Computed values

| formula | symmetry | case | theory | remark | result | experiment |
|---|---|---|---|---|---|---|
| (1 1 0) cubic double perovskite Rb2KBiF6 surface | - | 2 F termination above Rb2KBiF2, from the bulk band edges | HSE06 | - | surface electron affinity χ 0.48 eV | - |
| Al2Ge2O7 | #15 | native O interstitial (O_i), growth conditions giving the lowest defect formation energy | r2SCAN with HSE06 band edges | - | formation energy with the Fermi level at midgap 3.26 eV | - |
| CsNaHgTe2 | I-4m2 | (100) surface, 7.1 Å film | GW (G0W0 from r2SCAN) | - | computed band gap E_g 2.21 eV | - |
| Pb5Ti5O14 | #1 | - | r2SCAN+U shifted to the HSE06 gap | - | static refractive index n(0) 2.64; electronic dielectric constant 6.97; refractive index at 589 nm 3.05; optical anisotropy Δn in the long-wavelength limit 0.107; 589 nm birefringence 0.338; E_onset (direct absorption, α = 1/μm) 1.45 eV | - |
| NaIn2PaBr8 | P2/m | - | r2SCAN+rVV10 | - | 4p-projected electron count per Br site in the occupied bands 5.3; occupied Br 4p band center relative to the valence band maximum -3.07 eV | - |
| Sn2HfO4 | P42/mbc | - | PBEsol | - | lowest ω_opt(Γ) (< 0 if imaginary) 42.70 cm⁻¹ | - |
| Ba2Mn3Sb2O2 | #139 | - | r2SCAN + spin-orbit coupling | - | MCA constant 0.53 MJ/m³; magnetocrystalline energy 0.22 meV per magnetic atom | - |
| Ba2SrAl2Si2 | #71 | - | r²SCAN | - | zz component of the Si electric-field-gradient tensor in its principal axis system -0.35 ×10²¹ V/m²; electric field gradient asymmetry η at the silicon nucleus 0.46 | - |
| ErSeI | #59 | electrons in the conduction band | HSE06 | - | 600 K Seebeck coefficient when doped to 1e+18 carriers per cubic centimeter -698 μV/K; 600 K Seebeck coefficient when doped to 1e+19 carriers per cubic centimeter -500 μV/K; 600 K Seebeck coefficient when doped to 1e+20 carriers per cubic centimeter -308 μV/K; 600 K Seebeck coefficient when doped to 1e+21 carriers per cubic centimeter -137 μV/K | - |
| CuCd2GaS4 | #8 | at 300 kelvin | r²SCAN | - | percentage ratio of third-order to harmonic forces under classical thermal sampling 22; four-phonon percentage of the total scattering rate of heat-carrying phonons 23; coherences' conductivity κ_C as a percentage of total lattice thermal conductivity 5 | - |
| TaFeGe | P4/nmm | - | r²SCAN | - | absolute value of the spin moment μ_S at the Fe site (SOC included) 2.73 μ_B | - |
| W2O3(PO4)2 | #62 | Li at an interstitial site (Li_i) | r2SCAN with HSE06 band edges | further charges may be stable | (+/0) thermodynamic transition level above the valence band edge 3.15 eV; (+/0) thermodynamic transition level below the conduction band edge 0.81 eV | - |
| CaCoNb2N4 | #63 | - | r²SCAN | - | density of states at the Fermi level 0.10 per eV per atom | - |
| Hf3SnO8 | #65 | - | GW (G0W0 from r2SCAN) | - | computed direct band gap 3.666 eV | - |
| In3Al3P4As2 | #156 | (0001)-plane biaxial strain: +3% | MS0 | - | electron band mass 0.11 m_0 | - |
| pyrite-type PdSe2 | - | P = 2 GPa | AM05 | - | computed band gap E_g 0.00 eV | PdSe2 (layered pentagonal, Pbca) at ambient pressure: band gap = 0.49 eV (300 K, photoconductor spectral response) |
| K2Cd2SeS2 | #12 | - | r2SCAN+rVV10 | - | electron band mass 0.27 m_0 | - |
| Sr2UN3 | #70 | - | r²SCAN | - | absolute value of the spin moment μ_S at the U site (SOC included) 0.87 μ_B | - |
| InCrF6 | #12 | - | r2SCAN + spin-orbit coupling | - | orbital magnetic moment of chromium with spins along the b axis -0.029 μ_B | - |
| Y3Mg3Ag2Zn | #189 | - | r²SCAN | - | spectral width of the hyperbolic regime 0.00 eV; mean imaginary part of the interband dielectric function from 800 to 2500 nm 36 | - |
| LiBe2InTe4 | I-4 | - | HSE06 | - | computed smallest direct gap 2.06 eV; computed band gap with SOC 1.74 eV | - |
| Te2SO7 | #31 | Cl at the O position (ClO), Wyckoff position 2a (0, 0.71, 0.67) | r2SCAN+rVV10 with HSE06 band edges | The perfect crystal gains by a distortion that a defect or a carrier set off in another calculation, so it is probably unstable at 0 K, and these numbers are for the undistorted form | (+/−) thermodynamic transition level above the valence band edge 2.78 eV; (+/−) thermodynamic transition level below the conduction band edge 1.67 eV | - |
| HfWN3 | #148 | - | PBEsol | - | V/N 11.6 Å3/atom | - |
| BiAu5S4 | #2 | - | HSE06 | - | computed band gap E_g 0.63 eV | - |
| Cu2Te2Se5 | #12 | - | r2SCAN+rVV10 | - | solar-weighted absorptance of an optically thick sample 51 %; daylight transmission at 10 nm thickness 24 %; spectral width of the hyperbolic regime 0.00 eV; mean imaginary part of the interband dielectric function from 800 to 2500 nm 21 | - |
| Bi2W3O10(TeO3)2 | #15 | - | r²SCAN | - | E_hull 0.0 meV atom⁻¹; E_coh 5.23 eV per atom; theoretical density 7.68 g cm⁻³; formation energy E_f calculated with spin–orbit coupling (SOC) -1.758 eV per atom | - |
| CaFe2O4 | #59 | - | r2SCAN+U | - | Θ_CW 43 K | CaFe2O4 (Pnma): Curie-Weiss temperature = -580 K |
| FrLuSe2 | #194 | - | HLE16 | - | average high-frequency dielectric constant 4.427; directionally averaged long-wavelength refractive index 2.104; birefringence (n_e − n_o) -0.114 | - |
| Hf2MoPt | Fm-3m | - | r²SCAN | - | interband imaginary permittivity ε″ at 0.5 eV 61; interband imaginary permittivity ε″ at 0.75 eV 55; interband imaginary permittivity ε″ at 1 eV 40; interband imaginary permittivity ε″ at 1.25 eV 40; interband imaginary permittivity ε″ at 1.5 eV 37; interband imaginary permittivity ε″ at 2 eV 24 | - |
| film of CsAu (110) [Pm-3m] on GaSb (110) [F-43m] | - | - | r2SCAN+rVV10 | - | work of separation W_sep 0.50 J/m2; minimum distance across the interface d_min 2.59 angstrom; potential step due to the interface dipole -2.31 eV | - |
| BaSrCaWO6 | F-43m | - | r2SCAN shifted to the HSE06 gap | - | static refractive index n(0) 2.03; electronic dielectric constant 4.11; refractive index at 589 nm 2.08; Abbe number V_d 27; E_onset (direct absorption, α = 1/μm) 4.68 eV; computed absorption onset relative to the band gap 0.41 eV | - |
| wurtzite BeO | - | Li–B complex (LiBe–BBe) | r²SCAN | some electrons of B_Be–Li_Be(-4) may be the host's own; B_Be–Li_Be(-4) may not be converged | metastable (3−/4−) thermodynamic transition level above the valence band edge 7.88 eV | - |